DFT results

r2SCAN run on orthorhombic ScFe4B2 [Cmmm] finished: Im ε_inter at ħω = 3 eV = 15, Im ε_inter at ħω = 5 eV = 6.6
r2SCAN run on crystalline Zr3VN4/Al2O3 stack, interfacial oxygen 7 nm⁻² (remark: a learned potential made the glass; this method failed its lab check) finished: effective work function = 4.688 eV
r2SCAN run on tetragonal Nb2Pt9Ag [P4/mmm] finished: G = 91.1 GPa, Young's modulus (Y) = 243 GPa, ν = 0.33, ρ = 18.1 g/cm³, bulk modulus B = 245 GPa, elastic anisotropy index Aᵁ = 0.39
r2SCAN+rVV10 run on orthorhombic ScInTe3 [Cmc21], T/K = 600 finished: size of cubic forces relative to harmonic forces in per cent for classical thermal motion = 30, percent of heat-carrying phonon scattering due to four-phonon processes = 19, Wigner coherence term as a percentage of total κL = 8
HSEsol+SOC run on W [Pm-3n], +1% uniaxial strain along [110] finished: average volume per atom = 16 A^3/atom [experiment: unstrained W (Pm-3n): volume 16.42 Å³/atom (diffraction)]
optB88-vdW run on orthorhombic Al3GaP3As [Pmm2] finished: average volume per atom = 21 A^3/atom
PBEsol run on tetragonal Pt8Ge [I4/mmm] finished: electronic density of states near the Fermi level (within about 0.2 eV) = 1.021 states/eV per atom
MACE-MPA-0 (machine-learned potential) run on tetragonal SrMn3O4 [P4/mmm] finished: lowest optical-branch frequency at the BZ center (negative for an imaginary mode) = -52.95 cm-1
r2SCAN+SOC run on tetragonal YHfZn4 [P4/mmm] finished: electronic density of states near the Fermi level (within about 0.2 eV) = 0.533 states/eV per atom
r2SCAN run on trigonal NaInSe2 [P-3m1], -2% equibiaxial strain in (0001) (remark: without LO-TO splitting) finished: highest optical phonon frequency at Γ = 221 cm-1
r2SCAN run on Sr2ZnWO6 [P21/c] finished: stiffness matrix element C46 = -1.6 GPa
PET-OMat-S (machine-learned potential) run on monoclinic YHf5In8 [Cm], middle dopant–dopant configuration (remark: doubtful: the result may have an error that comes from the set-up or the analysis) finished: defect–defect interaction energy (negative if attractive) = -0.348 eV
r2SCAN run on monoclinic Rb2Tl2PdO6 [C2/m] finished: average partial charge on rubidium by Bader partitioning = 0.86 e, average partial charge on thallium by Bader partitioning = 1.49 e, average partial charge on palladium by Bader partitioning = 1.49 e, average partial charge on oxygen by Bader partitioning = -1.03 e
r2SCAN+rVV10 shifted to the HSE06 gap run on Rb4GeSiSe6 [Cm] finished: theoretical offset of the absorption onset above the band gap = 0.37 eV, absorption threshold for vertical transitions at α = 10 μm⁻¹ = 3.96 eV, direct optical absorption coefficient α at λ = 589 nm = 0.00 per μm, ideal PCE at 0.5 μm absorber thickness (direct transitions only) = 4.8 %
HSE06 run on triclinic CuPuF6 [P-1] finished: theoretical band-gap energy = 3.4 eV
r2SCAN+U run on tetragonal MnHfTiO6 [P42nm] (remark: without LO-TO splitting) finished: highest optical phonon frequency at Γ = 806 cm-1